Calculations on a-Al0.9Si0.1O1.33N0.15 on a GaN substrate with dielectric-dependent PBE0 (remark: a learned potential made the glass) yield a calculated insulator gap of 6.581 eV.
Calculations on LaSc4Si4 in P2_12_12_1, #19 with DFT-r2SCAN yield a mean Bader charge (La) of 1.31 e, a mean Bader charge (Sc) of 1.47 e and a mean Bader charge (Si) of -1.80 e.
With r2SCAN+D3(BJ), we obtain for C4H12Si in Pnma a mean electron mass of 0.58 electron masses.
With r2SCAN with HSE06's shift, we obtain for a-HfO2–La2O3–Al2O3–SiO2 (46.8 mol% HfO2, 21.3 mol% La2O3, 20.6 mol% Al2O3, 11.3 mol% SiO2) (remark: a learned potential made the glass) a calculated Tauc gap of 5.819 eV and a refractive index at 633 nm of 1.930.
With r2SCAN+U, we obtain for LiScVCl6 in P-31c, #163 a volume of 22.2 Å³ per atom.
With DFT-r2SCAN, we obtain for Zr2Zn3Al in Pmm2, #25 a volume of 17.2 Å³ per atom.
Calculations on Mg on Ga's site in GaAlSb2 in I-42d (in the growth that favours it most) with r2SCAN+rVV10 with HSE06 band edges yield a formation energy with Fermi level at valence band top (charge 0) of 0.86 eV and a formation energy with Fermi level at valence band top (charge -1) of 0.88 eV.
Calculations on ZrSe2 in P63mc with GAM yield a calculated smallest direct gap of 1.078 eV. When ZrSe2 (P-3m1) is measured, the smallest direct gap is 1.61 eV.